First-principles data

With r2SCAN, we obtain for IrLa4Ru in C2/c an atomic volume of 31.3 Å³ per atom. Measurements on C10H20MgO12 (P-1) find a volume of 8.84 Å³/atom (296 K, diffraction). Calculations on C10H20MgO12 in P-1 with r2SCAN+rVV10 yield an atomic volume of 8.3 Å³ per atom. With r2SCAN, we obtain for NbPV2 in Cmcm (-3% biaxial strain in the (001) plane) an atomic volume of 13.5 Å³ per atom. With r2SCAN, we obtain for AuNb3Pd in I4mm an atomic volume of 17.2 Å³ per atom. With r2SCAN, we obtain for AuCdSb in F-43m an atomic volume of 24.0 Å³ per atom. Calculations on Pb4CdS5 in Immm with PET-OMat-S (machine-learned potential) yield an atomic volume of 25.8 Å³ per atom. With r2SCAN, we obtain for GaMo2Ti3 in P4/mmm an atomic volume of 15.8 Å³ per atom. With r2SCAN, we obtain for CuGaRhZr in F-43m an atomic volume of 15.3 Å³ per atom.